[r2SCAN shifted to the HSE06 gap] AgF₈Na₂Zr in Cmmm, no. 65: n_a(589 nm) = 1.66, refractive index n_b at 589 nm = 1.44, RI at 589 nm (along c) = 1.52
[LDA] NiAs-type MgTe in P63/mmc: mean atomic volume = 25.5 Å^3/atom; vs experiment: MgTe (P63mc): volume 33.00 Å³/atom (diffraction)
[r2SCAN+U and PBEsol+U] Ti3O5 in P2/c: frequency of the strongest IR mode = 451 cm⁻¹, IR intensity of the most intense mode = 1182 km/mol, total IR intensity = 10932 km/mol, highest infrared-active longitudinal optical mode frequency = 835 cm⁻¹
[r2SCAN+D3(BJ)] ordered PtSSe₀.₅Te₀.₅ in Pm, no. 6, [010], [100] shear strain component = +1.5%: wavenumber of the lowest-lying optical phonon at the Brillouin zone centre (negative if imaginary) = 98.18 cm⁻¹